Hg2Ge2As3P in C2 was studied in r2SCAN + SOC (remark: The undoped crystal's own electrons and holes change the coefficient by 10 μV/K or more up to 10¹⁹ per cm³ at 300 K, up to 10¹⁹ at 600 K and up to 10²⁰ at 900 K, and the second set's often at heavier doping and lower temperature too. Those values, of which some even have their sign reversed, hang on the gap, and on giving electrons and holes the same relaxation time. r2SCAN usually makes a gap too narrow. HSE06 gives these bands a gap of 0.04 eV), where its undoped carriers of each sign (300 K) equals 9.6e+17 per cm³, its undoped carriers of each sign (600 K) equals 3.9e+18 per cm³ and its undoped carriers of each sign (900 K) equals 9.5e+18 per cm³. Within DFT-r2SCAN, a (111)-oriented surface of spinel Ni3O4 (half a layer of Ni termination above Ni and 4 O) is found to have a work function of 4.3 eV. Within DFT-HSE06, Al2CuAgS4 in I-4 is found to have a computed least direct gap of 3.04 eV, a density of 3.67 g/cm³ and an energy above competing phases of 13 meV/atom. Within r2SCAN + SOC, CuLaCaSe2S in Cmcm is found to have a undoped conductivity over relaxation time (a, 900 K) of 0.0023 ×10¹⁸ per Ω m s, a undoped conductivity over relaxation time (b, 900 K) of 0.0011 ×10¹⁸ per Ω m s and a undoped conductivity over relaxation time (c, 900 K) of 0.00085 ×10¹⁸ per Ω m s. Within r2SCAN+rVV10, KCuIrBr6 in C2 is found to have an electron mass (at 12° from [101]) of 4.7 m_e, an electron mass (along b) of 7.3 m_e and an electron mass (at 16° from [10−1]) of 19 m_e. Within LDA+U, C5FeO5 in C2/c (external pressure of 1 GPa) is found to have a computed band gap of 3.5 eV. Within r2SCAN+rVV10, a (100)-oriented surface of SiBrCl in Cmcm is found to have a surface energy of 0.0 J/m2. Within r2SCAN with HSE06 band edges, Ni on Zn's site in Cu2ZnSiTeS3 in Cm (in the growth that favours it most) (remark: further charges may be stable) is found to have a formation energy with Fermi level in mid gap of 0.77 eV. Sn5Ge3Si2 in R3m was studied in AM05, where its density of states within about 0.2 eV of the Fermi level equals 0.137 states/eV per atom. A (112)-oriented surface of tetragonal Heusler SnFeRh2 (SnFeRh2 termination above SnFeRh2) was studied in DFT-r2SCAN, where its surface energy equals 1.5 J/m2. H at an interstitial site (H(i)) in AgTmSe2 in P212121 was studied in r2SCAN with HSE06 band edges (remark: 4f levels left out), where its transition level above valence band (+1/-1) equals 1.10 eV and its transition level below conduction band (+1/-1) equals 0.95 eV. YHf2N3 in I4/mmm was studied in PET-MAD-S 1.6 (machine-learned potential), where its formation energy equals -1.9 eV/atom. TaLiO3 in P-1 was studied in DFT-r2SCAN, where its electronic permittivity equals 3.61, its ionic permittivity equals 9.27, its refractive index equals 1.90, its birefringence equals 0.329, its reflectance below the gap equals 0.096 and its electronic polarisability equals 6.80 Å³ per formula unit. Experiment gives TaLiO3 (R3c) an electronic permittivity of 4.527 (single crystal, along c, 300 K, polarized infrared reflectivity), a refractive index of 2.18 (at 633 nm, zero field) and a size of the birefringence of 0.006 (single crystal, at 589 nm). Within r2SCAN+rVV10, C15H9NO3 in P21 is found to have a hole mass (along b) of 14 m_e and a hole mass (at 2° from a) of 16 m_e. La6Ge3Se14 in P3 was studied in r2SCAN+rVV10, where its mean electron effective mass equals 1.20 m_e. Ni6PtPd3Co6 in Fmm2 was studied in EAM (force field), where its shear modulus (Hill average) equals 60.18 GPa, its Young's modulus (Hill average) equals 162.2 GPa, its highest zone-centre vibration of the computed cell equals 285.1 cm⁻¹, its energy of mixing from Co3Pt2Ni3 and Co3Pd2Ni3 in the Pmmm structure equals 3.304 meV/atom, its Poisson's ratio (Hill average) equals 0.348 and its longitudinal speed of sound in a polycrystal equals 4.944 km/s. MgRa2F6 in I4/mmm was studied in DFT-r2SCAN, where its electron density of states mass equals 0.42 m_e, its effective density of conduction states at 300 K equals 6.9e+18 per cm³, its distance to the next conduction band equals 0.71 eV, its hole mass equals 4.4 m_e, its hole density of states mass equals 18 m_e and its effective density of valence states at 300 K equals 2e+21 per cm³. Within DFT-r2SCAN, Pd3Zn2In2 in C2/m is found to have a unscreened plasma energy of free electrons of 6.78 eV, a least unscreened plasma energy over polarisations of 5.88 eV, a lowest plasmon of 11.68 eV, a plasmonic quality −ε1/ε2 at 633 nm of 1.0, a sunlight absorbed by an opaque piece of 30 % and a daylight through a 10 nm film of 43 %. Within r2SCAN+rVV10, Fe3Ru3Zr2HfSi3 in Imm2 is found to have a formation energy of -0.5 eV/atom. gamma-Ca2SiO4 in Pnma was studied in DFT-r2SCAN, where its volume equals 14 Å³/atom. In the lab, it shows a volume of 13.81 Å³/atom (diffraction). La2Ba2O2S3 in C2/m (fixed Sr2La2O2S3 cell) was studied in DFT-PBEsol, where its lowest optical phonon at the zone centre (negative if imaginary) equals 71.40 cm⁻¹, its mean electronic relative permittivity equals 5.137 and its long-wavelength refractive index (mean over directions) equals 2.267. OsBrCl3 in P21/c was studied in r2SCAN+rVV10, where its electrons per atom (filled shells, Os 5d) equals 6.2, its band centre from the valence band top (filled shells, Os 5d) equals -3.00 eV, its electrons per atom (filled shells, Br 4p) equals 5.2, its band centre from the valence band top (filled shells, Br 4p) equals -2.17 eV, its electrons per atom (filled shells, Cl 3p) equals 5.2 and its band centre from the valence band top (filled shells, Cl 3p) equals -3.61 eV. Within r2SCAN + SOC, Cu2CaS2 in P-3m1 is found to have a undoped conductivity over relaxation time (a, 900 K) of 0.00028 ×10¹⁸ per Ω m s and a undoped conductivity over relaxation time (c, 900 K) of 0.00031 ×10¹⁸ per Ω m s. Within DFT-HSE06, TiBa3O5 in I4/mcm is found to have a computed least direct gap of 4.17 eV. Within r2SCAN with HSE06 band edges, N vacancy in Hf2(CN2)N2 in P-3m1 (site 2d at 1/3 2/3 0.61, in equilibrium with the phases into which the crystal would decompose) (remark: further charges may be stable) is found to have a formation energy with Fermi level at valence band top (charge -3) of 14.10 eV. Hg2MgRb2Se4 in C2/m was studied in r2SCAN+rVV10, where its energy above hull equals 52 meV/atom, its cohesive energy equals 2.67 eV/atom, its density equals 5.90 g/cm³ and its formation energy with spin-orbit coupling equals -0.928 eV/atom. Within PET-OMat-S (machine-learned potential), Zr6FeMg5 in Immm is found to have a bulk modulus of 72 GPa. Within DFT-r2SCAN, Gd4Zr3O12 in P-1 is found to have a shear modulus of 73.7 GPa, a Young's modulus of 193 GPa, a Poisson ratio of 0.31, a density of 7.06 g/cm³, a hydrostatic bulk modulus of 164 GPa and a universal anisotropy index of 0.26. Within DFT-HSE06, C8H5Br3FNO in P-1 is found to have a computed band gap of 3.7 eV. Pt6Pd5Fe in Immm was studied in DFT-r2SCAN, where its field gradient Vzz (Fe) equals -0.93 ×10²¹ V/m² and its field gradient's asymmetry (Fe) equals 0.35. Within DFT-PBEsol, TlCdN3O6 in R3 is found to have a mean electron effective mass of 2.20 m_e. Within r2SCAN+rVV10, Y4PTeSe2 in P2/m is found to have a permittivity at 633 nm (ε1) of -1.8 and a permittivity at 633 nm (ε2) of 4.6.